orthorhombic SrZrO3 (Pnma): calculated and measured properties

Lattice thermal conductivity at 300 K. Calculations give 3.76 W/(m K) with Boltzmann equation in r²SCAN, 3.49 W/(m K) with Boltzmann equation in PBEsol, 3.8 W/(m K) with r2SCAN meta-GGA and 11.2 W/(m K) with Slack's formula on r²SCAN's elastic constants. Experiment gives 0.0226 W/(cm K), or 2.26 W/(m K) (thermal conductivity, ceramic, 298.2 K, 88% dense).

Young's modulus. Calculations give 223.9 GPa with rigid-ion Morse (force field), 206.7 GPa with MACE-MPA-0 (machine-learned potential), 227 GPa with r2SCAN meta-GGA, 229 GPa with r²SCAN+rVV10 and 220 GPa with DFT (PBEsol). In the lab it is 170 GPa (perovskite).

Volume. Calculations give 13.79 Å³/atom with HSE06 hybrid DFT, 13.81 Å³/atom with r²SCANh, 13.79 Å³/atom with PBE0, 14.17 Å³/atom with DFT (PBE), 13.69 Å³/atom with r²SCAN0, 13.88 Å³/atom with revPBE+D3, 14.21 Å³/atom with LAK, 13.45 Å³/atom with HSE06+D3, 13.88 Å³/atom with CAM-B3LYP, 13.37 Å³/atom with DFT-LDA, 13.82 Å³/atom with SCAN, 13.67 Å³/atom with DFT (PBEsol), 13.89 Å³/atom with r2SCAN meta-GGA and 13.77 Å³/atom with r²SCAN+D3. Experiment gives 13.79 Å³/atom (diffraction).

Heat capacity at 300 K. Calculations give 104 J/(K mol SrZrO3) with r2SCAN meta-GGA and 103.5 J/(K mol SrZrO3) with r²SCAN, quasi-harmonic to first order, at constant pressure, with the electrons' part, if any. Measurements give 103.4 J/(mol K) (heat capacity, 298 K), 103 J/(mol K) (heat capacity, powder, 295.79 K) and 100 J/(mol K) (heat capacity, 300 K).

Density. Calculations give 5.46 g/cm³ with HSE06 hybrid DFT, 5.317 g/cm³ with DFT (PBE), 5.5 g/cm³ with r²SCAN0, 5.42 g/cm³ with r2SCAN meta-GGA, 5.45 g/cm³ with SCAN, 5.46 g/cm³ with derived from the RPA on the volume (on r²SCAN's orbitals), 5.47 g/cm³ with r²SCAN+rVV10, 5.46 g/cm³ with PBE0, 5.46 g/cm³ with r²SCANh and 5.51 g/cm³ with DFT (PBEsol). Experiment gives 5.48 g/cm³, 5.458 g/cm³ (perovskite, from unit-cell volume), 5.46 g/cm³ (orthorhombic-I perovskite, 298 K, theoretical density) and 5.52 g/cm³ (theoretical (X-ray) density, alternative report).

Static dielectric constant. Calculations give 33.7 with r²SCANh, 35.3 with PBE0, 37.41 with DFT (PBEsol), 35.51 with r2SCAN meta-GGA and 35.7 with HSE06 hybrid DFT. In the lab it is 38 (ceramic, 293 K).

Bulk modulus. Calculations give 157.2 GPa with rigid-ion Morse (force field), 148.2 GPa with MACE-MPA-0 (machine-learned potential), 160 GPa with r2SCAN meta-GGA, 164 GPa with r²SCAN+rVV10 and 158 GPa with DFT (PBEsol). Experiment gives 157 GPa (powder, quoted from McKnight et al. and Knight and Bull).